* Ga4BP5 (space group R3m), external pressure of 3 GPa: AK13 calculated smallest direct gap 1.074 eV
* LiH3N3C3Se3Cl (space group R3m), external pressure of 8 GPa: HSE06+D3 calculated smallest direct gap 1.973 eV
* MgCdZn2Te4 (space group I-42m): DD-RSH-CAM calculated smallest direct gap 2.458 eV
* CoSeCl (space group C2/m): DD-RSH-CAM calculated smallest direct gap 2.749 eV
* cadmium zinc indium oxide CdZnIn4O8 (space group R3m): r2SCAN-L calculated smallest direct gap 0.716 eV
* C18H8N4O2 (space group C2/m), -2% strain applied along the [100] axis: HSE06+D3(BJ) calculated smallest direct gap 2.780 eV
* C2H6Zn (space group P2_1/c), external pressure of 4 GPa: HSE12 calculated smallest direct gap 6.009 eV
* Na2Ga2SeTe3 (space group C2): DD-RSH-CAM calculated smallest direct gap 2.843 eV
* BiIn2SbS6 (space group Pmn2_1): GW (G0W0 from HSE06) calculated smallest direct gap 2.687 eV
* cesium zinc phosphide CsZnP (space group P-6m2), -2.4% uniaxial deformation along [1-100], cell otherwise fixed: DFT-HSE06 calculated smallest direct gap 1.419 eV, hole mass (harmonic mean over directions) 0.283 m_e, energy relative to the unstrained cell 5.142 meV/atom, uniaxial stress, positive in tension -2.447 GPa
* Zn2GeSiN4 (space group I-42m): GW (G0W0 from r2SCAN) calculated smallest direct gap 3.423 eV
* AuNCO (space group Cmcm): HSE06+D3 calculated smallest direct gap 2.434 eV
* OsKRbO2F4 (space group Cm), external pressure of 12 GPa: DFT-HSE06 calculated smallest direct gap 3.176 eV
* Ga4InBP6 (space group P3m1): r2SCAN+D3(BJ) calculated smallest direct gap 0.443 eV
* BTe (space group R-3m): PBE0 calculated smallest direct gap 4.006 eV
* Zn3MgSe3Te (space group P3m1): Hartree-Fock calculated smallest direct gap 7.655 eV
* chalcopyrite cadmium germanium diphosphide: WC calculated smallest direct gap 0.717 eV; vs measured: band gap = 1.72 eV (chalcopyrite, 298 K, direct)
* silver tetrachloroaurate (space group C2/c), +2% (001) biaxial strain: r2SCAN+D3(BJ)-ATM+SOC calculated smallest direct gap 0.874 eV
* Ga2Tl2S3Te (space group P3m1): HLE17 calculated smallest direct gap 0.482 eV
* scandium indium aluminum nitride Sc2InAl3N6 (space group P-3m1), -0.8% (0001) biaxial strain: SCAN0 calculated smallest direct gap 4.218 eV, energy relative to the unstrained cell 2.593 meV/atom, mean in-plane stress, positive in tension -5.041 GPa
* CuH3NBr (space group P2_1): DD-PBE0 calculated smallest direct gap 3.596 eV
* chalcopyrite CuGaS2 (space group I-42d), +1.5% biaxial strain in the (001) plane: evGW0@PBEsol calculated smallest direct gap 1.803 eV; vs measured: unstrained CuGaS2 (chalcopyrite, I-42d): band gap = 2.43 eV
* magnesium tin nitride (space group I-42d): B1WC calculated smallest direct gap 2.100 eV; vs measured: MgSnN2 (alloy, Fm-3m): band gap = 2.3 eV
* Al2PSb (space group Pmc21), +2.4% uniaxial strain along [001]: DFT-HSE06 calculated smallest direct gap 1.484 eV
* thallium tantalum oxide TlTaO4 (space group P2/c): DFT (LDA) calculated smallest direct gap 2.442 eV
* Ag4OSe (space group P4mm): DFT-HSE06 calculated smallest direct gap 2.441 eV, hole mass (harmonic mean over directions) 0.545 m_e
* RuAsSe (space group P2_1), +3% (001) biaxial strain: B3LYP calculated smallest direct gap 2.256 eV
* Cd5SSeTe3 (space group R3m), +3% (0001) biaxial strain: DFT-HSE06 calculated smallest direct gap 1.093 eV, energy relative to the unstrained cell 12.50 meV/atom, mean in-plane stress, positive in tension 2.179 GPa
* Zn3CdSe3Te (space group R3m): GW (G0W0 from r2SCAN) calculated smallest direct gap 1.706 eV
* indium aluminum selenide InAlSe3 (space group R3m): HSEsol calculated smallest direct gap 1.527 eV, hole mass (harmonic mean over directions) 0.709 m_e
* Cd2SeO (space group P-4m2): DFT-HSE06 calculated smallest direct gap 0.865 eV, shear modulus (Hill average) 17.22 GPa, Young's modulus (Hill average) 47.71 GPa, elastic constant C11 112.8 GPa, elastic constant C12 65.95 GPa, elastic constant C13 62.03 GPa
* C3H6N8 (space group P-1), +1% biaxial strain in the (001) plane: HSE06+D3(BJ) calculated smallest direct gap 5.338 eV